At the r2SCAN with HSE06 band edges level, phosphorus on the gallium site in GaAl$_{2}$P$_{3}$ (Cc) (in the growth that favours it most) shows a formation energy with Fermi level in mid gap of 1.72 eV. At the r²SCAN level, Ca2ZrF8 (I-42m) shows an energy above hull of 35 meV/atom, a cohesive energy of 5.68 eV/atom and a density of 3.54 g/cm³. At the r2SCAN+rVV10 level, Cs$_{2}$AgNpI$_{6}$ (P-3m1) shows a site moments (Np) of 3.82 μB. According to r2SCAN+rVV10, U$_{8}$NbMo$_{2}$Tc (Pmmm) has a shear modulus of 90 GPa and a Young's modulus of 233 GPa. At the r²SCAN level, Be$_{2}$GeSiN$_{4}$ (I-4) shows a calculated band gap of 4.0 eV. According to RPBE, olivine-type Cd$_{2}$GeO$_{4}$ (Pnma) has a volume of 15 Å³ per atom. When it is measured, the volume is 13.54 Å³/atom (diffraction). At the HSE level, Y$_{3}$RuNi$_{2}$ (P4/mmm) shows a lowest optical phonon at the zone centre (negative if imaginary) of 59.40 cm⁻¹. According to HSE, a RbHoSe$_{2}$(10-14) slab (R-3m) (outermost layer Se, subsurface RbHo, from the bulk band edges) (remark: 4f levels left out) has a surface electron affinity of 2.3 eV. According to HSE, Rb$_{2}$AsGeH (P2$_{1}$/m) (on the lattice of Rb2AsSnH) has a calculated smallest direct gap of 0.430 eV. At the r2SCAN+rVV10 level, amorphous antimony-selenium (31 at.% Sb and 69 at.% Se) shows a density of 5.07 g/cm³. At the r2SCAN with HSE06 band edges level, a substitutional arsenic impurity at the selenium site in cubic FeSe$_{2}$ shows a unpaired electrons (charge 0) of 1 and a unpaired electrons (charge -1) of 0.00. According to r²SCAN, Ti$_{3}$Si (P6$_{3}$/mmc) has a states at the Fermi level per eV per atom of its element (Ti 3d) of 0.99 and a states at the Fermi level per eV per atom of its element (Si 3p) of 0.15.